{"compound": "Zr2VPd4As4", "space_group": "Pm", "method": "r²SCAN", "energy above the convex hull [meV per atom]": 29, "E_coh per atom [eV/atom]": 4.76, "DOS(EF) [per eV per atom]": 0.33, "Sommerfeld parameter γ from the bare DOS at EF [mJ/(mol K²)]": 8.6, "density [g/cm³]": 8.26}
{"compound": "antiperovskite Pr3InN", "space_group": "Pm-3m", "method": "r2SCAN+rVV10", "energy above the convex hull [meV per atom]": 0.0, "DOS(EF) [per eV per atom]": 0.35, "Sommerfeld parameter γ from the bare DOS at EF [mJ/(mol K²)]": 4.15, "density [g/cm³]": 7.07}
{"compound": "TiRh4Ir", "space_group": "Cmmm", "method": "r²SCAN", "energy above the convex hull [meV per atom]": 19, "E_coh per atom [eV/atom]": 6.06, "DOS(EF) [per eV per atom]": 0.93, "Sommerfeld parameter γ from the bare DOS at EF [mJ/(mol K²)]": 13.20, "density [g/cm³]": 12.91, "DFT+SOC formation energy [eV/atom]": -0.467}
{"compound": "Tl2Ba2AgO6", "space_group": "C2/m", "method": "r²SCAN", "energy above the convex hull [meV per atom]": 55, "E_coh per atom [eV/atom]": 4.01, "DOS(EF) [per eV per atom]": 0.13, "Sommerfeld parameter γ from the bare DOS at EF [mJ/(mol K²)]": 3.4, "density [g/cm³]": 7.69, "DFT+SOC formation energy [eV/atom]": -1.443}
{"compound": "Pt6Cu2Al", "space_group": "P4_2/mnm", "method": "r²SCAN", "energy above the convex hull [meV per atom]": 3, "E_coh per atom [eV/atom]": 5.47, "DOS(EF) [per eV per atom]": 0.50, "Sommerfeld parameter γ from the bare DOS at EF [mJ/(mol K²)]": 10.71, "density [g/cm³]": 17.22, "DFT+SOC formation energy [eV/atom]": -0.395}
{"compound": "Y3Ni11Ge4", "space_group": "P6_3/mmc", "method": "r²SCAN", "energy above the convex hull [meV per atom]": 123, "E_coh per atom [eV/atom]": 4.80, "DOS(EF) [per eV per atom]": 0.83, "Sommerfeld parameter γ from the bare DOS at EF [mJ/(mol K²)]": 35.1, "density [g/cm³]": 7.94}
{"compound": "Ir2O5", "space_group": "C2/c", "method": "r²SCAN", "energy above the convex hull [meV per atom]": 64, "E_coh per atom [eV/atom]": 4.82, "DOS(EF) [per eV per atom]": 0.40, "Sommerfeld parameter γ from the bare DOS at EF [mJ/(mol K²)]": 6.65, "density [g/cm³]": 10.41, "DFT+SOC formation energy [eV/atom]": -0.783}
{"compound": "Y10Ga3As3", "space_group": "P-62m", "method": "r²SCAN", "energy above the convex hull [meV per atom]": 32, "E_coh per atom [eV/atom]": 4.60, "DOS(EF) [per eV per atom]": 0.40, "Sommerfeld parameter γ from the bare DOS at EF [mJ/(mol K²)]": 15.0, "density [g/cm³]": 5.45}
{"compound": "TaNiSe3", "space_group": "P21/m", "method": "r2SCAN+rVV10", "energy above the convex hull [meV per atom]": 106, "E_coh per atom [eV/atom]": 4.91, "DOS(EF) [per eV per atom]": 0.40, "Sommerfeld parameter γ from the bare DOS at EF [mJ/(mol K²)]": 4.75, "density [g/cm³]": 7.37, "DFT+SOC formation energy [eV/atom]": -0.633}
{"compound": "ZrPd6Bi", "space_group": "P4/mmm", "method": "r²SCAN", "energy above the convex hull [meV per atom]": 15, "E_coh per atom [eV/atom]": 4.60, "DOS(EF) [per eV per atom]": 0.41, "Sommerfeld parameter γ from the bare DOS at EF [mJ/(mol K²)]": 7.76, "density [g/cm³]": 11.72, "DFT+SOC formation energy [eV/atom]": -0.510}
{"compound": "Ba2TiSe3S", "space_group": "Immm", "method": "r2SCAN+rVV10", "energy above the convex hull [meV per atom]": 25, "E_coh per atom [eV/atom]": 4.94, "DOS(EF) [per eV per atom]": 0.03, "Sommerfeld parameter γ from the bare DOS at EF [mJ/(mol K²)]": 0.56, "density [g/cm³]": 5.09}
{"compound": "Mg2Pd2In", "space_group": "Immm", "method": "r²SCAN", "energy above the convex hull [meV per atom]": 61, "E_coh per atom [eV/atom]": 3.36, "DOS(EF) [per eV per atom]": 0.33, "Sommerfeld parameter γ from the bare DOS at EF [mJ/(mol K²)]": 3.90, "density [g/cm³]": 6.76}
{"compound": "La2RuPdC", "space_group": "P4/mmm", "method": "r²SCAN", "energy above the convex hull [meV per atom]": 88, "E_coh per atom [eV/atom]": 5.61, "DOS(EF) [per eV per atom]": 0.50, "Sommerfeld parameter γ from the bare DOS at EF [mJ/(mol K²)]": 5.90, "density [g/cm³]": 7.61}
{"compound": "Ca5Pt3", "space_group": "I4/mcm", "method": "r²SCAN", "energy above the convex hull [meV per atom]": 33, "E_coh per atom [eV/atom]": 4.28, "DOS(EF) [per eV per atom]": 0.30, "Sommerfeld parameter γ from the bare DOS at EF [mJ/(mol K²)]": 5.68, "density [g/cm³]": 6.74, "DFT+SOC formation energy [eV/atom]": -0.805}
{"compound": "TaNi7P2", "space_group": "I4/mmm", "method": "r²SCAN", "energy above the convex hull [meV per atom]": 33, "E_coh per atom [eV/atom]": 5.16, "DOS(EF) [per eV per atom]": 0.76, "Sommerfeld parameter γ from the bare DOS at EF [mJ/(mol K²)]": 18.0, "density [g/cm³]": 9.16, "DFT+SOC formation energy [eV/atom]": -0.431}
{"compound": "Ag2Ga", "space_group": "P-62m", "method": "r²SCAN", "energy above the convex hull [meV per atom]": 1, "E_coh per atom [eV/atom]": 2.87, "DOS(EF) [per eV per atom]": 0.31, "Sommerfeld parameter γ from the bare DOS at EF [mJ/(mol K²)]": 2.19, "density [g/cm³]": 9.42}
{"compound": "CuMn3Cr8S16", "space_group": "R3m", "method": "r²SCAN", "energy above the convex hull [meV per atom]": 5, "E_coh per atom [eV/atom]": 4.22, "DOS(EF) [per eV per atom]": 0.24, "Sommerfeld parameter γ from the bare DOS at EF [mJ/(mol K²)]": 16.0, "density [g/cm³]": 3.78}
{"compound": "Cu3SbSe4", "space_group": "P-43m", "lab value": "Cu3SbSe4 (I-42m): formation enthalpy = -178.6 kJ/mol, or -0.2314 eV/atom (powder, 298 K, EMF); Cu3SbSe4 (permingeatite, I-42m): density = 5.82 g/cm³ (calculated from X-ray cell)", "method": "r²SCAN", "energy above the convex hull [meV per atom]": 0.0, "E_coh per atom [eV/atom]": 3.27, "DOS(EF) [per eV per atom]": 0.26, "Sommerfeld parameter γ from the bare DOS at EF [mJ/(mol K²)]": 4.96, "density [g/cm³]": 5.76, "DFT+SOC formation energy [eV/atom]": -0.229}
{"compound": "LaIr", "space_group": "Pnma", "method": "r²SCAN", "energy above the convex hull [meV per atom]": 81, "E_coh per atom [eV/atom]": 6.25, "DOS(EF) [per eV per atom]": 0.29, "Sommerfeld parameter γ from the bare DOS at EF [mJ/(mol K²)]": 1.36, "density [g/cm³]": 11.45, "DFT+SOC formation energy [eV/atom]": -0.683}
{"compound": "Ti4Ni15Sb", "space_group": "P4/mmm", "method": "r²SCAN", "energy above the convex hull [meV per atom]": 18, "E_coh per atom [eV/atom]": 4.93, "DOS(EF) [per eV per atom]": 0.34, "Sommerfeld parameter γ from the bare DOS at EF [mJ/(mol K²)]": 16.0, "density [g/cm³]": 8.52, "DFT+SOC formation energy [eV/atom]": -0.379}
{"compound": "KNaMnSe3", "space_group": "P-1", "method": "r2SCAN+rVV10", "energy above the convex hull [meV per atom]": 74, "E_coh per atom [eV/atom]": 3.25, "DOS(EF) [per eV per atom]": 0.22, "Sommerfeld parameter γ from the bare DOS at EF [mJ/(mol K²)]": 3.06, "density [g/cm³]": 3.82}
{"compound": "Mg4Co", "space_group": "Ibam", "method": "r²SCAN", "energy above the convex hull [meV per atom]": 89, "E_coh per atom [eV/atom]": 2.22, "DOS(EF) [per eV per atom]": 0.36, "Sommerfeld parameter γ from the bare DOS at EF [mJ/(mol K²)]": 4.30, "density [g/cm³]": 2.66}
{"compound": "CaCu6Ge2", "space_group": "P4/mmm", "method": "r²SCAN", "energy above the convex hull [meV per atom]": 48, "E_coh per atom [eV/atom]": 3.87, "DOS(EF) [per eV per atom]": 0.28, "Sommerfeld parameter γ from the bare DOS at EF [mJ/(mol K²)]": 5.85, "density [g/cm³]": 7.10}
{"compound": "La2Ce3AcN6", "space_group": "C2/m", "method": "r²SCAN", "energy above the convex hull [meV per atom]": 12, "E_coh per atom [eV/atom]": 5.90, "DOS(EF) [per eV per atom]": 0.59, "Sommerfeld parameter γ from the bare DOS at EF [mJ/(mol K²)]": 16.7, "density [g/cm³]": 7.89, "DFT+SOC formation energy [eV/atom]": -1.570}